Q: What does r2SCAN give for zinc-blende InP (at 2 GPa)?
A: The volume is 25 Å3/atom.
Experimentally, InP (F-43m) at ambient pressure has a volume of 25.41 Å³/atom (diffraction).

Q: What does r2SCAN+D4 give for GeSiAsH (Pnma)?
A: The mass per unit volume is 3.75 g/cm³ and the energy relative to the most stable decomposition products is 56 meV per atom.

Task: estimate the r2SCAN result for K<sub>4</sub>Nb<sub>4</sub>V<sub>2</sub>O<sub>17</sub> (P3m1, No. 156).
Answer: ΔH<sub>f</sub> -2.7 eV per atom

Q: What does revPBE give for CoCuAl3 (P3m1) (remark: doubtful: it includes the strain energy of another functional's geometry)?
A: The ΔH<sub>f</sub> is -0.4 eV per atom.

Q: What does r2SCAN give for U3Pt3Ga8 (Imm2)?
A: The ΔH<sub>f</sub> is -0.6 eV per atom.

Task: estimate the r2SCAN result for RhIrB<sub>2</sub> (P-6m2, No. 187).
Answer: magnetic moment 0.0 Bohr magnetons per atom

Q: What does HSE06@PBE give for monoclinic ZrO<sub>2</sub> (P2<sub>1</sub>/c, No. 14)?
A: The calculated smallest direct gap is 5.628 eV.
Measurements on it find a smallest direct gap of 5.3 eV (monoclinic, electron energy loss spectroscopy).

Q: What does r2SCAN+rVV10 give for BaHfS<sub>3</sub> (Pnma, No. 62)?
A: The average effective mass of the heavier carrier is 1.45 m_e.

Q: What does PBEsol give for SrGeH (Cmcm, No. 63)?
A: The mass per unit volume is 4.59 g/cm³ and the density of states at the Fermi energy is 0.26 per eV per atom.

Q: What does a learned potential, harmonic, on a structure that the potential relaxed and DFT didn't give for YNi<sub>5</sub>H (P3m1, No. 156) (element: H)?
A: The lowest Γ-point optical phonon frequency from a machine-learned potential (negative if imaginary) is 88 cm-1, the highest Γ-point phonon frequency without LO-TO splitting (machine-learning potential) is 1482 cm-1, the lowest phonon frequency at cell-doubling wavevectors from a machine-learning potential (negative if imaginary) is 50 cm-1, the most negative phonon frequency (MLIP, 0 if no imaginary modes) is 0 cm-1, the upper limit of the phonon spectrum predicted by an ML potential is 1482 cm-1 and the MLIP-predicted mean phonon wavenumber is 350 cm-1.

Task: estimate the r2SCAN+U fit to orders result for CrVWO<sub>6</sub> (P4<sub>2</sub>nm, No. 102) (transition: Néel).
Answer: Curie–Weiss temperature Θ<sub>CW</sub> from exchange parameters fitted to magnetic orderings 61 K, magnon bandwidth W from a fit to the energies of magnetic configurations 50 meV and spin-wave velocity (total-energy mapping) 4.3 km s⁻¹

Q: What does r2SCAN give for La<sub>4</sub>ZnAl<sub>3</sub> (Amm2, No. 38)?
A: The volume is 29 Å3/atom.

Task: estimate the r2SCAN result for the (11-20) surface plane of B4 MgSe (8.4 Å film).
Answer: valence band maximum below the vacuum level 6.6 eV

Task: estimate the r2SCAN+U result for TlVBr<sub>3</sub> (P6<sub>3</sub>/mmc, No. 194).
Answer: ΔH<sub>f</sub> -1.1 eV per atom

Q: What does HSE06 give for Na2PtS3 (C2/m)?
A: The calculated smallest valence-to-conduction band separation at the same k-point is 2.33 eV, the mass per unit volume is 4.88 g/cm³ and the energy relative to the most stable decomposition products is 29 meV per atom.

Task: estimate the EAM (force field) result for TaAg3 (Pm-3m) (remark: without LO-TO splitting).
Answer: top zone-centre optical mode 183 cm-1

Q: What does LDA give for WZ InAs (-2.4% biaxial strain in the (11-20) plane)?
A: The energy relative to the unstrained structure is 10.67 meV per atom and the direction-averaged in-plane stress σ<sub>ip</sub> (positive for tension) is -2.570 GPa.

Task: estimate the PET-OMat-S (machine-learned potential) result for IrCoSi<sub>2</sub> (Pmc2<sub>1</sub>, No. 26).
Answer: ΔH<sub>f</sub> -0.6 eV per atom

Q: What does PBEsol give for ZrTiN<sub>2</sub> (P4/mmm, No. 123)?
A: The volume is 11 Å3/atom.

Task: estimate the r2SCAN+rVV10 result for Co3Se4O10Cl2 (C2/m).
Answer: magnetic moment 0.2 Bohr magnetons per atom

Q: What does r2SCAN give for BaSrPdTeO6 (I-4)?
A: The mass per unit volume is 6.60 g/cm³, the energy relative to the most stable decomposition products is 75 meV per atom and the cohesion energy is 4.64 eV per atom.

Task: estimate the HSEsol result for Cs<sub>2</sub>CdZnAs<sub>2</sub> (P-6m2, No. 187).
Answer: calculated E<sub>g</sub> 0.4 eV

Task: estimate the PBEsol result for TiAl<sub>2</sub>Ru<sub>3</sub> (P4/mmm, No. 123).
Answer: bulk modulus K 224 GPa

Q: What does PET-OMat-S+D3(BJ) (machine-learned potential) give for a sheet of Bi<sub>2</sub>InSbS<sub>6</sub> (Cm, No. 8) (2 layers)?
A: The cleavage energy is 0.4 J m-2.

Task: estimate the r2SCAN result for CeNiIrH<sub>2</sub> (P6<sub>3</sub>/mmc, No. 194).
Answer: abs(ΔV/V<sub>empty</sub>) on insertion of its H 10.7 %

Q: What does PBE+U give for cubic ZnTe (at 1.5 GPa)?
A: The volume is 28 Å3/atom.
When ZnTe (F-43m) at ambient pressure is measured, the volume is 28.22 Å³/atom (diffraction).

Q: What does r2SCAN give for Ni2MnSe2 (Immm)?
A: The maximum magnetic moment on an individual atom is 4.21 μ_B, the saturation magnetisation μ_0M_s is 0.40 T and the unsigned degree of spin polarisation at E<sub>F</sub> is 66 %.

Q: What does r2SCAN give for BCoGdNi3 (Cmmm) (remark: the magnetic order is undecided)?
A: The maximum magnetic moment on an individual atom is 7.06 μ_B, the saturation magnetisation μ_0M_s is 0.00 T and the unsigned degree of spin polarisation at E<sub>F</sub> is 0.0 %.

Q: What does SCAN give for InAlP2 (P3m1) (-4.5% biaxial strain in the (0001) plane)?
A: The m<sub>e</sub>* is 0.36 m_e.

Q: What does PBEsol+DMFT at 600 K give for MnHf(BO<sub>3</sub>)<sub>2</sub> (R-3, No. 148) (double counting: following, kelvin: 600)?
A: The magnetic-ion contribution to the states at the poorer edge of the DMFT gap (0 if there is no gap or a wide band sets it) is 1 % and the DMFT average long-lived local moment per Mn atom is 4.9 μ_B.

Task: estimate the PBE0@PBE result for Sn<sub>2</sub>Ge<sub>2</sub>SeTe<sub>3</sub> (Pm, No. 6) (-0.5% biaxial strain in the (001) plane).
Answer: calculated smallest direct gap 1.479 eV

Q: What does GW (G₀W₀@PBE) give for fluorite CdF<sub>2</sub> (Fm-3m, No. 225) (on the lattice of HgF2)?
A: The calculated E<sub>g</sub> is 5.0 eV.
In the lab, unstrained CdF2 (cubic fluorite, Fm-3m) shows a band gap of 8.0 eV.